Calculated properties

According to HSE, Au<sub>2</sub>CdGeSeSTe<sub>2</sub> (Cm, No. 8) has a calculated band gap of 0.61 eV.

According to HSE, Tl<sub>4</sub>SiO<sub>4</sub> (I-4, No. 82) has a calculated band gap of 2.96 eV.

According to HSE, Ba4As2O (I4mm) has a calculated band gap of 1.23 eV.

According to HSE, Na<sub>3</sub>ErV<sub>2</sub>O<sub>8</sub> (P2<sub>1</sub>/c, No. 14) (remark: 4f levels left out) has a calculated band gap of 5.27 eV.

According to GGA-PBEsol, GaGe<sub>2</sub>Sb (I-42d, No. 122) has a calculated band gap of 0.00 eV.

At the r²SCAN+U+rVV10 level, Rb<sub>3</sub>Ti<sub>2</sub>Br<sub>9</sub> (Cmc2<sub>1</sub>, No. 36) shows a calculated band gap of 1.47 eV.

According to r²SCAN, BaVSe<sub>4</sub> (P-1, No. 2) has a calculated band gap of 1.09 eV.

At the HSE level, La<sub>5</sub>Nb<sub>2</sub>O<sub>12</sub> (C2/m, No. 12) shows a calculated band gap of 1.85 eV.

At the HSE level, rock-salt TlCl (Fm-3m) shows a calculated band gap of 3.33 eV. In the lab, TlCl (Pm-3m) shows a band gap of 3.2 eV (single crystal, luminescence excitation spectra).

At the optB86b-vdW level, MgSc<sub>2</sub>HfO<sub>6</sub> (R-3, No. 148) shows a calculated band gap of 4.71 eV.

According to r²SCAN, BaGeOF<sub>4</sub> (Pbcm, No. 57) has a calculated band gap of 5.06 eV.

According to HSE06+D3(BJ), InTe (R-3m) (-1.6% biaxial strain in the (0001) plane) has a calculated band gap of 1.09 eV. When unstrained InTe (I4/mcm) is measured, the band gap is 0.22 eV (polycrystal, optical absorption).

At the optB88-vdW level, HgP<sub>2</sub> (Pna2<sub>1</sub>, No. 33) shows a calculated band gap of 1.26 eV.

At the HSE level, ScCuSn (P63mc) shows a calculated band gap of 0.00 eV.

According to r²SCAN, Hf3CrB7 (Cmcm) has a calculated band gap of 0.00 eV.

According to r²SCAN, NiPdSn<sub>2</sub> (P2<sub>1</sub>/m, No. 11) has a calculated band gap of 0.00 eV.

According to HSE, NbVF<sub>6</sub> (I4/mmm, No. 139) (remark: doubtful) has a calculated band gap of 2.19 eV.

At the GGA-PBEsol level, Li3Y3AgCuZn (P-6) shows a calculated band gap of 0.00 eV.

At the PBE0 level, La<sub>2</sub>O<sub>3</sub> (Pnma, No. 62) (+1% biaxial strain in the (100) plane, other dimensions held) shows a calculated band gap of 4.65 eV. Experiment gives unstrained La2O3 (hexagonal, P-3m1) a band gap of 5.8 eV.

According to r²SCAN+U, MnAl<sub>2</sub>TeO<sub>8</sub> (Cmmm, No. 65) has a calculated band gap of 1.67 eV.

According to HSE, RbK2NaBr4 (No. 10) (using the RbK2NaI4 cell parameters) has a calculated band gap of 4.82 eV.

At the HSE level, La4BiSbSe2 (P2/m) shows a calculated band gap of 0.00 eV.

At the r²SCAN level, ScV<sub>6</sub>Sn<sub>4</sub> (R-3m, No. 166) shows a calculated band gap of 0.00 eV.

At the r²SCAN level, Hf<sub>3</sub>VMoC<sub>5</sub> (Cm, No. 8) shows a calculated band gap of 0.00 eV.

According to HSE, BaTiO3 (C2/c) has a calculated band gap of 5.90 eV. In experiments on BaTiO3 (tetragonal perovskite), the band gap is 3.2 eV (approximate value).

According to WC, TlInCl<sub>3</sub> (R3, No. 146) (-0.75% biaxial strain in the (0001) plane) has a calculated band gap of 1.77 eV.

At the HSE level, Cu2PdBr8 (C2/m) shows a calculated band gap of 0.56 eV.

At the r²SCAN level, CuScSe2 (P3m1) shows a calculated band gap of 0.91 eV.

At the HSEsol+SOC level, Si2CGe (P3m1) (+2.4% biaxial strain in the (0001) plane) shows a calculated band gap of 0.00 eV.

At the HSE level, RbCr<sub>2</sub>Cl<sub>6</sub> (P-31m, No. 162) shows a calculated band gap of 0.56 eV.

At the evGW@r²SCAN level, BaSrO<sub>4</sub> (C2/m, No. 12) shows a calculated band gap of 6.34 eV.

At the LDA level, the (100) Ba<sub>4</sub>PBiO surface (I4mm, No. 107) (7.7 Å film) shows a calculated band gap of 0.00 eV.